Simulation summary

LaCuSi₃ (Cmmm) by r2SCAN → plasma energy ħω_p 3.85 eV, vF,rms 6.85 ×10⁵ m/s, resistivity–mean free path product (ρλ) 24.4 ×10⁻¹⁶ Ω m², ħω_p,min 2.18 eV, ωp,max 4.57 eV, product of resistivity and electron mean free path along the most favourable axis 18.5 ×10⁻¹⁶ Ω m²
SrGa₄O₇ (C2/c) by r2SCAN → atomic volume 14.2 Å³/atom [expt.: volume 14.11 Å³/atom (diffraction)]
Nb₂Sb₁₂Te₂₁ (P1), dopants on nearby sites by r²SCAN+rVV10 → cell spin magnetic moment 2 Bohr magnetons, maximum local spin moment 0.829 Bohr magnetons, defect–defect interaction energy (negative if attractive) -0.066 eV
C₈H₄IMnO₃ (P2₁2₁2₁) by r²SCAN+rVV10 → mean Bader basin volume V_Bader of Mn 9.1 Å^3, mean Bader basin volume V_Bader of H 6.3 Å^3, mean Bader basin volume V_Bader of C 10.7 Å^3, mean Bader basin volume V_Bader of O 19.7 Å^3, mean Bader basin volume V_Bader of I 44.6 Å^3